AlMnNi6 (P4/mmm, no. 123) by r2SCAN meta-GGA -> worst-axis resistivity scaling figure of merit ρ_0 × λ 10.1 ×10⁻¹⁶ Ω m², current spin polarization 55 %
rhombohedral AlBiO3 (R3c, no. 161) by HSE06 hybrid DFT -> computed minimum direct band gap 4.09 eV, computed SOC-corrected band gap 3.63 eV
AlRu2Sn (Fm-3m, no. 225) by r2SCAN meta-GGA -> occupation n_4d per Ru atom 7.7, barycentre of the filled part of the Ru 4d band referenced to the Fermi energy -2.10 eV, occupation n_3p per Al atom 2.0, barycentre of the filled part of the Al 3p band referenced to the Fermi energy -4.00 eV, occupation n_5s per Sn atom 1.1, barycentre of the filled part of the Sn 5s band referenced to the Fermi energy -8.78 eV
CaZr2F11 (Ibam) by r2SCAN meta-GGA -> PDOS(E_F) of calcium 3d orbitals per eV per atom of Ca 0.013, PDOS(E_F) of zirconium 4d orbitals per eV per atom of Zr 0.013, PDOS(E_F) of fluorine 2p orbitals per eV per atom of F 0.91
Nb3Se4 (P63/m, no. 176), calculated at 600 K by r2SCAN meta-GGA -> median group velocity of heat-carrying phonons along the direction of lowest thermal conductivity 1.9 km s⁻¹, median lifetime of heat-carrying phonons along the direction of lowest thermal conductivity 11 ps
Ba2BiSb2 (Immm) by MACE-MPA-0 (machine-learned potential) -> cell volume per atom 37 A^3/atom; vs experiment: volume = 36.55 Å³/atom (293 K, diffraction)
AgCa6Pd3 (P21/m, no. 11) by r2SCAN meta-GGA -> PDOS(E_F) of calcium 3d orbitals per eV per atom of Ca 0.43, PDOS(E_F) of palladium 4d orbitals per eV per atom of Pd 0.086, PDOS(E_F) of silver 4d orbitals per eV per atom of Ag 0.030
AsGaInN (Pmc21, no. 26), (110) surface plane, 6.6 Å slab by DFT (PBEsol) -> computed minimum direct band gap 1.140 eV
PdPtSi4 (P4/mmm, no. 123), under 15 GPa by HSE06 hybrid DFT -> N(E) within ~0.2 eV of E_F 0.160 states/eV per atom
a-Zr0.74Ir0.26 by r2SCAN meta-GGA (remark: a learned potential made the glass; this method failed its lab check) -> thermal conductivity at room temperature 5.07 W/(m·K), k_e (T = 300 K) 4.55 W/(m·K), lattice component of the thermal conductivity at room temperature 0.51 W/(m·K)
Al2As3Ga (I-4m2, no. 119), -1.2% biaxial strain parallel to (110) by r2SCAN meta-GGA -> lowest ω_opt(Γ) (< 0 if imaginary) 87.10 cm⁻¹, mean κ_lat (T = 300 K) 46.16 W/(m·K), κ_L perpendicular to c at room temperature 50.49 W/(m·K), lattice thermal conductivity (κ_xx + κ_yy + κ_zz)/3 at room temperature with one isotope per element 46.79 W/(m·K)
Ge2Ir7La3 (R-3m, no. 166) by r2SCAN meta-GGA -> ratio of absorption cross-section to particle volume for a small sphere suspended in water at wavelengths of 400 to 700 nm 13 μm²/μm³, ratio of absorption cross-section to particle volume for a small sphere suspended in water at wavelengths of 700 to 1350 nm 2.8 μm²/μm³
Ac2Al2Ge (Cmcm, no. 63) by r2SCAN meta-GGA -> electric field gradient (EFG) V_zz at germanium nuclei -4.08 ×10²¹ V/m², Ge quadrupolar asymmetry parameter η_Q 0.35, unsigned quadrupole coupling constant (QCC) of Ge 19.3 MHz, position of the highest-frequency peak in the germanium NQR spectrum 3.19 MHz
Ba3MoO9Y2 (P-3m1, no. 164) by GW (G0W0 from r2SCAN) -> computed minimum direct band gap 3.759 eV
O47Si24 (P2, no. 3) by HSE06 hybrid DFT -> computed band-gap energy 6.5 eV
Ge6Ho4Zn5 (Cmc21, no. 36) by r2SCAN meta-GGA -> electronic density of states at the Fermi level N(E_F) 0.075 per eV per atom
CsF4Sb (Pbam, no. 55), self-localized hole by r2SCAN meta-GGA -> stabilisation energy of the self-trapped state 1.67 eV, level position above the VBM 3.46 eV, structural distortion energy ΔE_dist 1.79 eV, hopping energy barrier E_hop 0.61 eV
HSi3Y5 (P63/mcm, no. 193) by r2SCAN meta-GGA -> free-carrier plasma frequency 2.15 eV, Fermi velocity v_F (rms) 2.86 ×10⁵ m/s, ρ_0 × λ 32.2 ×10⁻¹⁶ Ω m², lowest plasma frequency ω_p 1.80 eV, largest principal plasma frequency 2.71 eV, ρ_0λ along the best axis 21.3 ×10⁻¹⁶ Ω m²
body-centered tetragonal Pa by r2SCAN meta-GGA -> reflectance at 450 nm 64 %, reflectance at 550 nm 74 %, reflectance at 633 nm 76 %, reflectance at 650 nm 77 %
Cm6ZrO12 (R-3, no. 148) by r2SCAN meta-GGA -> average Bader charge of Cm 2.19 e, mean Bader charge on zirconium atoms 2.67 e, mean Bader charge on oxygen atoms -1.32 e
CGa4O4 (Cmc21, no. 36), calculated at 300 K by r2SCAN meta-GGA -> median mean free path of heat-carrying phonons 190 nm, median group velocity of heat-carrying phonons 3.1 km s⁻¹, median τ of heat-carrying phonons 48 ps
La2MgNiO6 (R-3, no. 148) by r2SCAN+U -> electric field gradient (EFG) V_zz at oxygen nuclei 9.87 ×10²¹ V/m², O quadrupolar asymmetry parameter η_Q 0.09, unsigned quadrupole coupling constant (QCC) of O 6.11 MHz, position of the highest-frequency peak in the oxygen NQR spectrum 1.83 MHz
Bi2CaO5 (Pbca, no. 61) by a photovoltaic cell's simulation (drift-diffusion, with HSE06's gap and AMSET on r2SCAN's bands) -> power conversion efficiency under 638 nm laser illumination 7.1 %, fill factor (FF) under a 638 nm laser 54 %, short-circuit current per unit incident power under 638 nm laser illumination 122 mA/W, open-circuit voltage under 638 nm laser illumination 1.07 V
NiO12Rh3Sr4 (Im-3m, no. 229) by HSE06 hybrid DFT -> max. abs. magnetic moment per Ni atom (within atomic spheres) 1.74 μB, max. abs. magnetic moment per Rh atom (within atomic spheres) 0.82 μB, max. abs. magnetic moment per O atom (within atomic spheres) 0.25 μB